DFT results

| formula | symmetry | functional | result | observed |
|---|---|---|---|---|
| AgPdF6 | Cc | DFT-r2SCAN | site moments (Ag) 0.55 μB; site moments (Pd) 0.05 μB | - |
| MnNiPtGa | F-43m | DFT-r2SCAN | site moments (Mn) 3.87 μB; site moments (Ni) 0.57 μB; site moments (Pt) 0.24 μB | - |
| CsTiVF6 | Imma | r2SCAN+U | site moments (Ti) 0.75 μB; site moments (V) 2.23 μB | - |
| Ni14PtCu | Amm2 | DFT-r2SCAN | site moments (Pt) 0.26 μB | - |
| La8CoNi2 | No. 12 | DFT-r2SCAN | site moments (Co) 0.04 μB | - |
| V5Fe4Co | No. 123 | DFT-r2SCAN | site moments (Co) -1.42 μB | - |
| Co7Ga | No. 225 | DFT-r2SCAN | site moments (Ga) -0.05 μB | - |
| Fe6RhPd5 | No. 71 | DFT-r2SCAN | site moments (Rh) 0.86 μB | - |
| CrNb3(PO4)6 | No. 146 | r2SCAN+U | site moments (Cr) 2.43 μB | - |
| CoNi15Al4 | No. 123 | DFT-r2SCAN | site moments (Co) 2.10 μB | - |
| LaAg2MnCl8 | No. 2 | r2SCAN+U+rVV10 | site moments (Mn) 3.83 μB | - |
| PdVSe4 | No. 8 | r2SCAN+rVV10 | site moments (V) 1.16 μB | - |
| cupric phosphate (Cu3(PO4)2) | No. 164 | DFT-r2SCAN | site moments (Cu) 0.67 μB | Cu3(PO4)2 (P-1): ordered moment = 0.68 μB (for Cu) |
| BaY(BO3)2 | No. 148 | DFT-r2SCAN | site moments (O) 0.11 μB | - |
| NaCu2HgF8 | No. 97 | DFT-r2SCAN | site moments (Cu) 0.40 μB | - |
| MnPuO4(OH)2 | No. 8 | r2SCAN+U | site moments (Mn) 3.24 μB; site moments (Pu) 1.24 μB | - |
| V5Cr4Au | P4/mmm | DFT-r2SCAN | site moments (Au) 0.10 μB | - |
| YAm5N6 | No. 12 | DFT-r2SCAN | site moments (Y) 0.06 μB | - |
| K3ScU2S6 | C2/m | r2SCAN+rVV10 | site moments (Sc) 0.13 μB; site moments (U) 2.51 μB | - |
| Sc5MgSn3 | No. 193 | DFT-r2SCAN | site moments (Sn) -0.07 μB | - |